When InPd₂Pt (P4/mmm, tetragonal) is calculated with PET-OMat-S (machine-learned potential), the mean atomic volume is 16.5 Å³ per atom. We ran rev-vdW-DF2 on SnSiTe₃ (P3̄1m, trigonal) (-1.5% biaxial strain in the (0001) plane) and found that its mean atomic volume is 30.7 Å³ per atom. When Ag₂Ca₂SiO₅ (C2, monoclinic) is calculated with DFT (r2SCAN), the mean atomic volume is 15.4 Å³ per atom. We ran r2SCAN+rVV10 on C₁₀H₁₈MnN₂O₈ (P2₁/c, monoclinic) and found that its mean atomic volume is 9.3 Å³ per atom. Experimentally, unstrained In2O3 (R-3c) has a volume of 12.61 Å³/atom (diffraction). We ran PET-OMat-S (machine-learned potential) on Rh2O3(II)-type In₂O₃ (+1.5% biaxial strain in the (010) plane) and found that its mean atomic volume is 13.1 Å³ per atom. When AlCu₂Ba (R3̄m, rhombohedral) (+2.25% uniaxial strain along [0001]) is calculated with DFT (LDA), the mean atomic volume is 21.9 Å³ per atom. We ran DFT (r2SCAN) on Al₄Au₃MgY₂ (P4̄m2, tetragonal) and found that its mean atomic volume is 19.8 Å³ per atom. Experimentally, Sn2OF5 (C2/m) has a volume of 14.19 Å³/atom (293 K, diffraction). We ran r2SCAN+rVV10 on Sn₂OF₅ (P1̄, triclinic) (no spin) and found that its mean atomic volume is 14.0 Å³ per atom. Experimentally, Ni2ZrSi2 (I4/mmm) has a volume of 13.61 Å³/atom (diffraction). When Ni₂ZrSi₂ (I4/mmm, tetragonal) is calculated with BLYP, the mean atomic volume is 14.5 Å³ per atom. When HfZn₃PN₅ (Cmc2₁, orthorhombic) is calculated with r2SCAN+rVV10, the mean atomic volume is 11.0 Å³ per atom. When Ag₂Y₃Sc (P4/mmm, tetragonal) is calculated with MACE-MPA-0 (machine-learned potential), the mean atomic volume is 25.8 Å³ per atom. When AlTi₄C₂P (P6̄m2, hexagonal) is calculated with DFT (r2SCAN), the mean atomic volume is 13.3 Å³ per atom.